r2SCAN run on Zr3Pt2CuAl3 intermetallic [P-62m, #189] finished: electric field gradient (EFG) V_zz at zirconium nuclei = 6.65 ×10²¹ V/m², asymmetry parameter of the electric field gradient at Zr = 0.90, Zr quadrupolar coupling magnitude = 28.3 MHz, position of the highest-frequency peak in the zirconium NQR spectrum = 7.62 MHz, asymmetry parameter of the electric field gradient at Cu = 0.00
PBEsol run on D022 MoNi3 [I4/mmm], neutral Mo vacancy, 36-atom cell, Mo-rich finished: formation energy E_f = 1.72 eV
r2SCAN run on Mg6Ir2Ag intermetallic [P-3m1, #164], (11-20) slab, 9.1 Å film finished: workfunction = 3.96 eV
r2SCAN run on scandium nickel germanide (Sc2NiGe) [P21/m, #11] finished: nearest-neighbour bond length d(Ni–Ge) = 2.52 Å, nearest-neighbour bond length d(Sc–Ni) = 2.67 Å
optB88-vdW run on La3Y2LuSb3Bi3 [Cm] (remark: doubtful: it includes the strain energy of another functional's geometry) finished: E_f = -1.11 eV/atom
r2SCAN+U run on V2SiO6 [P21, #4] finished: mean atomic volume = 10.7 Å^3/atom
r2SCAN run on cubic V4GaS8 finished: mean atomic volume = 17.6 Å^3/atom [experiment: volume = 17.34 Å³/atom (diffraction)]
r2SCAN run on Mg5Pt4Au intermetallic [P4/mmm, #123], (1 0 1) slab, top layer MgPt, then MgPt and MgAu finished: workfunction = 3.72 eV
PET-OMat-S (machine-learned potential) run on Ru2RhNiAl4 intermetallic [P4mm, #99] finished: B_0 = 181 GPa
r2SCAN+rVV10 run on glassy zirconium lanthanum barium germanium oxide (Zr0.4La0.38Ba0.15Ge0.07O1.66) (remark: a learned potential made the glass; this method failed its lab check; its conductivities tend to be low) finished: κ_AF(300 K) = 0.690 W/m·K, thermal diffusivity α at 300 K = 0.323 mm²/s
r2SCAN+rVV10 run on Ga2CaP2O7 [R32, #155] (remark: doubtful: it includes the strain energy of another functional's geometry) finished: E_f = -2.24 eV/atom
r2SCAN+U run on NiTeO2 [P1, #1] finished: largest on-site spin moment (sphere-integrated) = 1.60 μB
r2SCAN run on stephanite (Ag5SbS4) finished: electron effective mass along the c axis = 0.24 mₑ, electron effective mass along [100] = 0.25 mₑ, electron effective mass along the b axis = 0.39 mₑ
r2SCAN+rVV10 run on La3NbS5 [P63/mcm] finished: mass per unit volume = 5.57 g/cm³, decomposition energy ΔE_d (compound minus competing phases) = 126 meV atom⁻¹, cohesive energy per atom = 6.00 eV/atom, electronic DOS g(E_F) = 0.65 per eV per atom
r2SCAN run on NbRh intermetallic [P4/mmm, #123], Mn_{Nb}, 1 in 16 finished: D(E) averaged from about 0.4 eV below to about 0.4 eV above E_F = 0.735 states/eV per atom
LDA run on Ta4FeZn intermetallic [P4/mcc, #124], (1 0 1) slab, 7.8 Å film finished: workfunction = 4.05 eV
PBE0-1/3 run on NaClF6 [R-3, #148] finished: lowest zone-center optical phonon frequency (negative if imaginary) = -158.6 cm⁻¹
HSE06 run on glassy Si3N4, Rh_{Si}, mean over sites (remark: this method failed its lab check in oxides; a learned potential made the glass; only 3 of 6 sites gave a value) finished: effective U for charge state 0 = 0.83 eV
r2SCAN run on Cu2RuGa intermetallic [P4/mmm, #123] finished: interband ε_2 at 3 eV = 13, interband ε_2 at 5 eV = 6.6
LDA run on iron cobalt carbide (FeCoC) [P2/m, #10], spins 90° spiral finished: largest on-site spin moment = 0.881 μB, ΔE vs. the FM-start solution = 23.40 meV per Fe atom
r2SCAN run on Y3Mg3Zn2Ga intermetallic [P-62m, #189] finished: width of the photon-energy range with hyperbolic dispersion = 0.00 eV, mean interband ε″ (800–2500 nm) = 35
r2SCAN run on Ti2NbGa [Cmcm] finished: mean net atomic charge of Ti from Bader analysis = 0.92 e, mean net atomic charge of Nb from Bader analysis = -0.44 e, mean net atomic charge of Ga from Bader analysis = -1.41 e
r2SCAN run on Tb2MgPd2 [P4/mbm] finished: unscreened Drude plasma frequency ħω_p = 3.85 eV, minimum unscreened ħω_p over polarizations = 3.32 eV, lowest plasmon energy = 11.17 eV, −Re(ε)/Im(ε) at a wavelength of 633 nm = 0.41, percentage of solar radiation absorbed by an opaque slab = 38 %, luminous transmittance T_lum for a 10 nm thin film = 33 %
r2SCAN+rVV10 run on rubidium platinum selenide (Rb2PtSe2) [Immm, #71], at 300 K finished: median phonon group velocity (heat-carrying modes, κ_max direction) = 1.9 km s⁻¹, median τ of heat-carrying phonons along the κ_max direction = 7.5 ps